First-principles data

Crystal & Space group & System & Theory & Remark & Result & experiment \\
\hline
Ba2GaTe4 & P21/m & - & r2SCAN+rVV10 & - & ΔE_hull 20 meV atom⁻¹; cohesive energy (E_coh) 3.86 eV/atom; DOS at the Fermi level 0.07 per eV per atom; bare electronic specific heat coefficient γ 1.19 mJ/(mol K²); theoretical density 5.58 g/cm^3; spin-orbit-corrected formation energy per atom -1.353 eV/atom & - \\
Ni2BC & P21/m & - & PBEsol+DMFT & - & γ 4.940 mJ/(mol K²) & - \\
LaCu2GaP & I4mm & - & r²SCAN & - & ΔE_hull 97 meV atom⁻¹; cohesive energy (E_coh) 4.29 eV/atom; DOS at the Fermi level 0.27 per eV per atom; bare electronic specific heat coefficient γ 3.20 mJ/(mol K²); theoretical density 7.05 g/cm^3 & - \\
ordered InSe0.5S0.5 & R3m & - & GGA-PBEsol & - & wavenumber of the lowest-lying optical phonon at the Brillouin zone centre (negative if imaginary) 50.77 cm-1; directionally averaged linear coefficient of thermal expansion (CTE) at 300 K 17.66 ×10⁻⁶ K⁻¹; mode-averaged Grüneisen parameter at T = 300 K 1.417; molar heat capacity at constant pressure and 300 K 49.32 J/(mol K); 298.15 K entropy 87.50 J/(mol K) & - \\
NiCr2S4 & Fd-3m & - & r²SCAN & - & ΔE_hull 11 meV atom⁻¹; cohesive energy (E_coh) 4.24 eV/atom; DOS at the Fermi level 0.62 per eV per atom; bare electronic specific heat coefficient γ 10.15 mJ/(mol K²); theoretical density 4.11 g/cm^3 & - \\
ordered CdTe0.5Se0.5 & I-42d & - & r2SCAN+rVV10 & - & isochoric molar heat capacity at 50 K 24.4 J/(mol K); isochoric molar heat capacity at 100 K 39.2 J/(mol K); isochoric molar heat capacity at 200 K 46.6 J/(mol K); isochoric molar heat capacity at 298 K 48.4 J/(mol K); isochoric molar heat capacity at 600 K 49.6 J/(mol K); isochoric molar heat capacity at 1000 K 49.8 J/(mol K) & - \\
TiVW & P-1 & - & r²SCAN & - & ΔE_hull 72 meV atom⁻¹; cohesive energy (E_coh) 5.76 eV/atom; DOS at the Fermi level 1.10 per eV per atom; bare electronic specific heat coefficient γ 7.74 mJ/(mol K²); theoretical density 10.2 g/cm^3; spin-orbit-corrected formation energy per atom 0.022 eV/atom & - \\
Y4CoIr & C2/c & - & r²SCAN & - & ΔE_hull 63 meV atom⁻¹; cohesive energy (E_coh) 5.10 eV/atom; DOS at the Fermi level 0.55 per eV per atom; bare electronic specific heat coefficient γ 7.80 mJ/(mol K²); theoretical density 6.75 g/cm^3; spin-orbit-corrected formation energy per atom -0.369 eV/atom & - \\
Ba2CuPO & P21/m & - & r²SCAN & - & entropy of lattice vibrations at 50 K 24.0 J/(mol K); entropy of lattice vibrations at 100 K 68.5 J/(mol K); entropy of lattice vibrations at 200 K 136.5 J/(mol K); entropy of lattice vibrations at 298 K 182.0 J/(mol K); entropy of lattice vibrations at 600 K 266.5 J/(mol K); entropy of lattice vibrations at 1000 K 329.5 J/(mol K) & - \\
CrNiRuRh & Pmmm & - & r²SCAN & - & ΔE_hull 83 meV atom⁻¹; cohesive energy (E_coh) 4.96 eV/atom; DOS at the Fermi level 0.84 per eV per atom; bare electronic specific heat coefficient γ 7.88 mJ/(mol K²); theoretical density 10.13 g/cm^3 & - \\
In6Te7 & P21/m & - & r2SCAN+rVV10 & - & ΔE_hull 55 meV atom⁻¹; cohesive energy (E_coh) 2.95 eV/atom; DOS at the Fermi level 0.04 per eV per atom; bare electronic specific heat coefficient γ 1.2 mJ/(mol K²); theoretical density 6.48 g/cm^3; spin-orbit-corrected formation energy per atom -0.374 eV/atom & - \\
NbAu2(10-10) surface & P6/mmm & 4.0 Å film & PBEsol+DMFT & - & γ 10.176 mJ/(mol K²) & - \\
TiTaCo6 & Pmm2 & - & PBEsol+DMFT & - & γ 64.728 mJ/(mol K²) & - \\
TaRu2 & Cmmm & - & r²SCAN & - & ΔE_hull 90 meV atom⁻¹; cohesive energy (E_coh) 7.12 eV/atom; DOS at the Fermi level 0.95 per eV per atom; bare electronic specific heat coefficient γ 6.69 mJ/(mol K²); theoretical density 14.18 g/cm^3; spin-orbit-corrected formation energy per atom -0.271 eV/atom & - \\
Zr3FeAl3Ge2 & P-62m & - & r²SCAN & - & ΔE_hull 41 meV atom⁻¹; cohesive energy (E_coh) 5.10 eV/atom; DOS at the Fermi level 0.46 per eV per atom; bare electronic specific heat coefficient γ 9.81 mJ/(mol K²); theoretical density 6.03 g/cm^3 & - \\
LiLa2SbO6 & P21/c & - & r²SCAN & - & entropy of lattice vibrations at 50 K 17 J/(mol K); entropy of lattice vibrations at 100 K 58 J/(mol K); entropy of lattice vibrations at 200 K 144 J/(mol K); entropy of lattice vibrations at 298 K 216 J/(mol K); entropy of lattice vibrations at 600 K 370 J/(mol K); entropy of lattice vibrations at 1000 K 492 J/(mol K) & - \\
LaCrOS2 & Pnma & - & r²SCAN & - & entropy of lattice vibrations at 50 K 8.0 J/(mol K); entropy of lattice vibrations at 100 K 32.0 J/(mol K); entropy of lattice vibrations at 200 K 84.0 J/(mol K); entropy of lattice vibrations at 298 K 124.5 J/(mol K); entropy of lattice vibrations at 600 K 205.5 J/(mol K); entropy of lattice vibrations at 1000 K 267.5 J/(mol K) & - \\
LiTmSn & P63mc & - & r²SCAN & 4f levels left out & ΔE_hull 0.0 meV atom⁻¹; DOS at the Fermi level 0.17 per eV per atom; bare electronic specific heat coefficient γ 1.20 mJ/(mol K²); theoretical density 7.33 g/cm^3; spin-orbit-corrected formation energy per atom -0.721 eV/atom & - \\
amorphous Fe–Ti–B (73 at.% Fe, 12 at.% Ti and 15 at.% B) & - & - & r²SCAN & a learned potential made the glass & phonon entropy S_ph (T = 300 K) 3.14 k_B per atom; ZPVE 45.5 meV atom⁻¹ & - \\
Fe2O3 & Ia-3 & - & r2SCAN+U & - & equilibrium volume at 300 K 10.57 Å3/atom; crystal density (300 K) 5.02 g/cm^3; bulk modulus K_0 in the static approximation 202 GPa; bulk modulus at 0 K 196 GPa; bulk modulus at 300 K 194 GPa; heat capacity C_p at 300 K 98.0 J/(mol K) & Fe2O3 (R-3c): volume = 10.06 Å³/atom (diffraction), density = 5.3 g/cm³ (native mineral), heat capacity = 104.6 J/(mol K) (298 K); Fe2O3 (corundum type (alpha), R-3c): bulk modulus = 207 GPa (single crystal, single-crystal XRD compression) \\
La5Ge3Se & P63/mcm & - & r²SCAN & - & ΔE_hull 94 meV atom⁻¹; cohesive energy (E_coh) 4.94 eV/atom; DOS at the Fermi level 0.56 per eV per atom; bare electronic specific heat coefficient γ 11.97 mJ/(mol K²); theoretical density 6.28 g/cm^3 & - \\
Ac2Ni2In & Cmmm & - & r²SCAN & - & ΔE_hull 6 meV atom⁻¹; cohesive energy (E_coh) 4.12 eV/atom; DOS at the Fermi level 0.66 per eV per atom; bare electronic specific heat coefficient γ 7.75 mJ/(mol K²); theoretical density 8.90 g/cm^3; spin-orbit-corrected formation energy per atom -0.379 eV/atom & - \\
Cu3TaTeSe3 & R3m & - & r²SCAN & - & entropy of lattice vibrations at 50 K 41.6 J/(mol K); entropy of lattice vibrations at 100 K 115.2 J/(mol K); entropy of lattice vibrations at 200 K 227.2 J/(mol K); entropy of lattice vibrations at 298 K 300.8 J/(mol K); entropy of lattice vibrations at 600 K 436.8 J/(mol K); entropy of lattice vibrations at 1000 K 538.4 J/(mol K) & - \\
Pr3Ni6Si2 & Im-3m & - & r²SCAN & - & ΔE_hull 55 meV atom⁻¹; DOS at the Fermi level 0.42 per eV per atom; bare electronic specific heat coefficient γ 10.9 mJ/(mol K²); theoretical density 7.72 g/cm^3 & - \\
FeRhAl2 & P4/mmm & - & r²SCAN & - & ΔE_hull 45 meV atom⁻¹; cohesive energy (E_coh) 4.98 eV/atom; DOS at the Fermi level 0.40 per eV per atom; bare electronic specific heat coefficient γ 3.80 mJ/(mol K²); theoretical density 6.84 g/cm^3 & - \\
wurtzite-stannite Cu2HgSiSe4 & - & - & r²SCAN & - & entropy of lattice vibrations at 50 K 53.6 J/(mol K); entropy of lattice vibrations at 100 K 126.4 J/(mol K); entropy of lattice vibrations at 200 K 235.2 J/(mol K); entropy of lattice vibrations at 298 K 307.2 J/(mol K); entropy of lattice vibrations at 600 K 442.4 J/(mol K); entropy of lattice vibrations at 1000 K 543.2 J/(mol K) & - \\
ZrTiC & P-62m & - & PBEsol+DMFT & - & γ 4.914 mJ/(mol K²) & - \\
Ti3Nb2C4 & C2/m & - & r²SCAN & - & entropy of lattice vibrations at 50 K 3.6 J/(mol K); entropy of lattice vibrations at 100 K 21.6 J/(mol K); entropy of lattice vibrations at 200 K 79.2 J/(mol K); entropy of lattice vibrations at 298 K 135.9 J/(mol K); entropy of lattice vibrations at 600 K 265.5 J/(mol K); entropy of lattice vibrations at 1000 K 373.5 J/(mol K) & - \\
La2NiZn5 & Cmcm & - & r²SCAN & - & ΔE_hull 74 meV atom⁻¹; cohesive energy (E_coh) 2.80 eV/atom; DOS at the Fermi level 0.62 per eV per atom; bare electronic specific heat coefficient γ 11.68 mJ/(mol K²); theoretical density 6.97 g/cm^3 & - \\
RhAu3Sb2 & P21/c & - & PET-MAD, harmonic, at constant volume, on a structure that the potential relaxed and DFT didn't & - & lattice specific heat C_v at 298 K (harmonic phonons, ML potential) 145.2 J/(mol K) & - \\
Ca4Ta2O9 & P-3c1 & - & r²SCAN & - & isochoric molar heat capacity at 50 K 39 J/(mol K); isochoric molar heat capacity at 100 K 117 J/(mol K); isochoric molar heat capacity at 200 K 232 J/(mol K); isochoric molar heat capacity at 298 K 291 J/(mol K); isochoric molar heat capacity at 600 K 350 J/(mol K); isochoric molar heat capacity at 1000 K 364 J/(mol K) & - \\
AuGa & I4/mcm & - & r²SCAN & - & ΔE_hull 67 meV atom⁻¹; cohesive energy (E_coh) 3.28 eV/atom; DOS at the Fermi level 0.19 per eV per atom; bare electronic specific heat coefficient γ 0.90 mJ/(mol K²); theoretical density 9.52 g/cm^3; spin-orbit-corrected formation energy per atom -0.163 eV/atom & - \\